DFT results

[hybrid DFT (HSE06)] anhydrite II (CaSO4): theoretical band gap E_g = 8.09 eV
[hybrid DFT (HSE06)] B2 KF: theoretical band gap E_g = 8.58 eV [measured: KF (rocksalt, Fm-3m): band gap = 10.7 eV]
[hybrid DFT (HSE06)] SiN (Pbca, orthorhombic): theoretical band gap E_g = 3.39 eV
[DFT (r2SCAN)] Ba2BiPaO6 (Fm-3m, cubic): theoretical band gap E_g = 2.50 eV
[hybrid DFT (HSE06)] CdHgTe2 (P3m1): theoretical band gap E_g = 0.52 eV
[hybrid DFT (HSE06)] Zn2SbN3 (Imm2, orthorhombic): theoretical band gap E_g = 0.94 eV [measured: Zn2SbN3 (alloy, P63mc): band gap = 1.55 eV (film, 4.25 K, near-band-edge photoluminescence)]
[hybrid DFT (HSE06)] BaSn2IF5 (Pmma, orthorhombic): theoretical band gap E_g = 3.32 eV
[hybrid DFT (HSE06)] Cs2KSbF6 (R3, rhombohedral): theoretical band gap E_g = 5.72 eV